{"formula": "monoclinic KSbSn₃Te₅", "sg": "Cm", "case": "temperature: 300", "xc": "PET-OMAD, anharmonic (SCPH) (on a structure that the potential relaxed and DFT didn't)", "lowest static frequency in the superlattice at 300 K by SCPH in a learned potential [cm⁻¹]": 16, "static frequency of the softest mode that doubles the cell at 300 K by SCPH in a learned potential [cm⁻¹]": 19, "static frequency of the lowest optical mode at Γ, if it's polar, at 300 K by SCPH in a learned potential [cm⁻¹]": 26, "anharmonicity σ at 300 K by SCPH in a learned potential": 0.37, "vibrational free energy at 300 K by SCPH in a learned potential [meV per atom]": -78.4, "temperature from which it is stable by SCPH in a learned potential [K]": 0.0}
{"formula": "3R-MoSSe", "sg": "R3m", "case": "two-dimensional structure, layer number N = 1", "xc": "PBE+D3(BJ)", "cleavage energy [J/m2]": 0.57}
{"formula": "tetragonal CuRuTi₂", "sg": "P4/mmm", "xc": "DFT (PBEsol)", "density of states within about 0.2 eV of the Fermi level [states/eV per atom]": 0.954, "mean Fermi velocity [10⁵ m/s]": 2.691, "shear modulus (Hill average) [GPa]": 66.00, "Young's modulus (Hill average) [GPa]": 176.6, "elastic constant C11 [GPa]": 278.6, "elastic constant C12 [GPa]": 148.9}
{"formula": "tetragonal CeNSi₂V₂", "sg": "P4/mmm", "xc": "DFT (PBE)", "magnetic moment [μB/atom]": 0.00}
{"formula": "tetragonal Al₂IrTi", "sg": "I4̄m2", "case": "same cell size and shape as TiAgAl₂", "xc": "DFT (PBE)", "density of states within about 0.2 eV of the Fermi level [states/eV per atom]": 0.625, "mean Fermi velocity [10⁵ m/s]": 3.524}
{"formula": "monoclinic Na₂S₃Si", "sg": "Cc", "xc": "r2SCAN+rVV10", "density [g/cm³]": 2.03, "energy above competing phases [meV/atom]": 69, "cohesive energy [eV/atom]": 3.84}
{"formula": "tetragonal AlH₄Li", "sg": "I4̄", "xc": "r2SCAN meta-GGA", "electronic permittivity by r2SCAN": 2.23}
{"formula": "trigonal La₂Na₃Th", "sg": "P3̄m1", "xc": "r2SCAN meta-GGA", "density [g/cm³]": 4.40, "energy above competing phases [meV/atom]": 33, "cohesive energy [eV/atom]": 2.81, "states at Fermi level [per eV per atom]": 0.81}
{"formula": "monoclinic Li₂O₅Si₂", "sg": "C2/c", "xc": "r2SCAN meta-GGA", "bulk modulus [GPa]": 82}
{"formula": "BaSbTe3F", "sg": "P4/nmm", "xc": "r2SCAN+rVV10", "least plasma energy over polarisations [eV]": 0.08, "share of sunlight that a flat surface absorbs [%]": 30, "plasmonic quality −ε1/ε2 at 633 nm": 2.96, "reflectance at 633 nm [%]": 69}
{"formula": "ScInN2", "sg": "R-3m", "case": "(11-20) surface, 9.9 Å film", "xc": "DFT (PBE)", "surface energy [J/m2]": 1.90}
{"formula": "orthorhombic Na₂PtS₂", "sg": "Cmc2₁", "xc": "r2SCANh", "formation energy [eV/atom]": -1.07}
{"formula": "rhombohedral BeK₄P₂", "sg": "R3̄m", "xc": "SCAN", "calculated smallest direct gap [eV]": 1.636}
{"formula": "rhombohedral BiLuSbSc", "sg": "R3m", "xc": "PW91", "remark": "doubtful: it includes the strain energy of another functional's geometry", "formation energy [eV/atom]": -0.86}
{"formula": "tetragonal Be₂MnP₂", "sg": "I4̄2d", "xc": "r2SCAN+rVV10", "formation energy [eV/atom]": -0.38}
{"formula": "monoclinic I₄S₃Sb₄Se", "sg": "Pm", "xc": "r2SCAN meta-GGA", "remark": "doubtful: it includes the strain energy of another functional's geometry", "energy of mixing from SbSI and SbSeI in the P21/m structure [meV/atom]": 1.140}
{"formula": "rhombohedral As₄O₇", "sg": "R3̄m", "xc": "r2SCAN+D4", "volume [Å³/atom]": 15.3}
{"formula": "trigonal Br₆Cd₂Sr", "sg": "P3̄1m", "case": "against: CdTe", "xc": "DD-RSH-CAM", "calculated band gap by DD-RSH-CAM [eV]": 5.70}
{"formula": "trigonal Mo₂Ti", "sg": "P3̄m1", "xc": "DFT-LDA", "lowest optical phonon at the zone centre (negative if imaginary) [cm⁻¹]": 200.6}
{"formula": "orthorhombic AgO", "sg": "Cccm", "experiment": "AgO (P21/c): band gap 1.1 eV (upper end of a quoted experimental range)", "xc": "r2SCAN meta-GGA", "calculated band gap [eV]": 0.00}
{"formula": "monoclinic Ag₂CuMnO₄", "sg": "C2/m", "xc": "r2SCAN+U", "largest atomic moment [μB]": 2.70, "magnetisation [T]": 0.24, "lead of parallel spins over the best other order [meV per magnetic atom]": -47}
{"formula": "orthorhombic Na₂NiO₄Ti", "sg": "Pmma", "experiment": "Na2NiO4Ti (NaFeO2 type, R-3m): density 4.29 g/cm³ (X-ray density)", "xc": "r2SCAN meta-GGA", "density [g/cm³]": 4.32, "energy above competing phases [meV/atom]": 20, "cohesive energy [eV/atom]": 5.13}
{"formula": "trigonal In₄Pd₅", "sg": "P3̄m1", "xc": "the RPA on formation and cohesion (on PBEsol's orbitals)", "remark": "from fcc In", "formation energy by the RPA [eV per atom]": -0.55}
{"formula": "rhombohedral BBr₇S", "sg": "R3m", "xc": "r2SCAN+D4", "calculated band gap [eV]": 1.32}